DFT results

With r2SCAN+rVV10, we obtain for CsSe3TiTl (C2/m, No. 12) an average volume per atom of 34.1 Å^3/atom.
Calculations on a Mg substitutional on Ga in Ag2Ga2S3Se (C2, No. 5) (growth conditions giving the lowest defect formation energy) with r2SCAN with HSE06 band edges yield a midgap formation energy of 0.40 eV.
Measurements on unstrained CaB6 (cubic hexaboride, Pm-3m) find a band gap of 1.15 eV (single crystal, ARPES combined with RIXS and x-ray absorption). Calculations on CaB6 (calcium hexaboride) (Pm-3m, No. 221) (with the lattice vectors of BaB6) with HSE06 (remark: doubtful) yield a calculated minimum direct band gap of 0.704 eV.
Calculations on GaO3Y (Pna21, No. 33) (without spin polarization) with HSE06 yield a calculated band gap Eg of 4.85 eV.